Simulation summary

r2SCAN+U predicts that magnesium chromium fluoride (MgCrF4) in C2/c, no. 15 has a C_V,m at 50 K of 19.2 J/(mol K), a C_V,m at 100 K of 54.6 J/(mol K), a C_V,m at 200 K of 102.6 J/(mol K), a C_V,m at 298 K of 123.6 J/(mol K), a C_V,m at 600 K of 142.2 J/(mol K) and a C_V,m at 1000 K of 147.0 J/(mol K).
r2SCAN+DMFT at 600 K with a fixed double counting gives Ti2C in R-3m (double counting: fixed, bands: r2scan, kelvin: 600) a magnetic-ion contribution to the states at the poorer edge of the DMFT gap (0 if there is no gap or a wide band sets it) of 0.00 % and an electronic heat capacity coefficient by DMFT of 5.79 mJ/(mol K²).
r²SCAN gives the Mg-Au-Al compound Mg5Au6Al in Immm, no. 71 a formation energy relative to the convex hull of 6 meV atom⁻¹, an atomization energy per atom of 3.30 eV per atom, an electronic density of states at the Fermi level N(E_F) of 0.26 per eV per atom, a bare Sommerfeld coefficient of 7.4 mJ/(mol K²), a theoretical density of 10.68 g/cm^3 and an E_form (SOC) of -0.591 eV per atom.
r2SCAN+rVV10 predicts that amorphous Zn63Ga37 oxide (remark: a learned potential made the glass) has a lattice vibrational entropy at room temperature of 2.66 k_B per atom and a zero-point energy of 63.1 meV atom⁻¹.
r²SCAN gives the Ca-Zn-Sn compound Ca3Zn4Sn4 in Immm, no. 71 a formation energy relative to the convex hull of 32 meV atom⁻¹, an atomization energy per atom of 2.75 eV per atom, an electronic density of states at the Fermi level N(E_F) of 0.16 per eV per atom, a bare Sommerfeld coefficient of 4.2 mJ/(mol K²), a theoretical density of 5.58 g/cm^3 and an E_form (SOC) of -0.458 eV per atom.
PET-OMAD-S (machine-learned potential) predicts that fluorite-type strontium chloride (SrCl2) has an average linear thermal expansion coefficient at room temperature of 23.79 ppm/°C, a Grüneisen parameter at room temperature of 1.816, a C_p at room temperature of 74.91 J/(mol K) and a S(298.15 K) of 115.50 J/(mol K). Experiment gives SrCl2 (Fm-3m) a linear thermal expansion coefficient of 21 10⁻⁶/K (298 K), a heat capacity of 79.19 J/(mol K) (298 K) and a standard entropy of 115 J/(mol K) (298.15 K, evaluated compilation).
r²SCAN gives CoNi2Sb6 in P-31m a formation energy relative to the convex hull of 59 meV atom⁻¹, an atomization energy per atom of 3.38 eV per atom, an electronic density of states at the Fermi level N(E_F) of 0.28 per eV per atom, a bare Sommerfeld coefficient of 5.94 mJ/(mol K²), a theoretical density of 8.05 g/cm^3 and an E_form (SOC) of -0.122 eV per atom.
r²SCAN predicts that the Ca-Au-In-Sn compound Ca3AuIn3Sn2 in P-62m, no. 189 has a formation energy relative to the convex hull of 0.0 meV atom⁻¹, an atomization energy per atom of 3.27 eV per atom, an electronic density of states at the Fermi level N(E_F) of 0.19 per eV per atom, a bare Sommerfeld coefficient of 4.14 mJ/(mol K²), a theoretical density of 6.40 g/cm^3 and an E_form (SOC) of -0.674 eV per atom.
r²SCAN predicts that Sr5Zn in C2/m has a formation energy relative to the convex hull of 37 meV atom⁻¹, an atomization energy per atom of 1.77 eV per atom, an electronic density of states at the Fermi level N(E_F) of 0.88 per eV per atom, a bare Sommerfeld coefficient of 12.48 mJ/(mol K²) and a theoretical density of 2.94 g/cm^3.
r²SCAN predicts that Rh2Ga3 in I4/mmm has a formation energy relative to the convex hull of 103 meV atom⁻¹, an atomization energy per atom of 4.43 eV per atom, an electronic density of states at the Fermi level N(E_F) of 0.59 per eV per atom, a bare Sommerfeld coefficient of 7.00 mJ/(mol K²) and a theoretical density of 9.83 g/cm^3.
r²SCAN predicts that the La-Co-Cu compound La5Co2Cu2 in Ima2, no. 46 has a formation energy relative to the convex hull of 118 meV atom⁻¹, an atomization energy per atom of 4.09 eV per atom, an electronic density of states at the Fermi level N(E_F) of 0.81 per eV per atom, a bare Sommerfeld coefficient of 17.19 mJ/(mol K²) and a theoretical density of 6.92 g/cm^3.
r²SCAN predicts that LaYAgGa in F-43m has a formation energy relative to the convex hull of 48 meV atom⁻¹, an atomization energy per atom of 3.91 eV per atom, an electronic density of states at the Fermi level N(E_F) of 0.64 per eV per atom, a bare Sommerfeld coefficient of 6.08 mJ/(mol K²) and a theoretical density of 6.57 g/cm^3.
r²SCAN gives AgPdSe3 in C2/m a formation energy relative to the convex hull of 60 meV atom⁻¹, an atomization energy per atom of 3.09 eV per atom, an electronic density of states at the Fermi level N(E_F) of 0.35 per eV per atom, a bare Sommerfeld coefficient of 4.05 mJ/(mol K²) and a theoretical density of 6.84 g/cm^3.
r²SCAN predicts that the V-Ni-Ag compound V2Ni9Ag in P4/mmm, no. 123 has a formation energy relative to the convex hull of 77 meV atom⁻¹, an atomization energy per atom of 4.58 eV per atom, an electronic density of states at the Fermi level N(E_F) of 0.37 per eV per atom, a bare Sommerfeld coefficient of 10.3 mJ/(mol K²) and a theoretical density of 9.08 g/cm^3.
r²SCAN predicts that ordered CaIn0.5Ga0.5 in P4/mmm, no. 123 has a formation energy relative to the convex hull of 32 meV atom⁻¹, an atomization energy per atom of 2.88 eV per atom, an electronic density of states at the Fermi level N(E_F) of 0.41 per eV per atom, a bare Sommerfeld coefficient of 1.94 mJ/(mol K²) and a theoretical density of 4.19 g/cm^3.
r²SCAN gives La6RuPd2 in P21/c a formation energy relative to the convex hull of 36 meV atom⁻¹, an atomization energy per atom of 4.71 eV per atom, an electronic density of states at the Fermi level N(E_F) of 1.01 per eV per atom, a bare Sommerfeld coefficient of 21.33 mJ/(mol K²) and a theoretical density of 6.77 g/cm^3.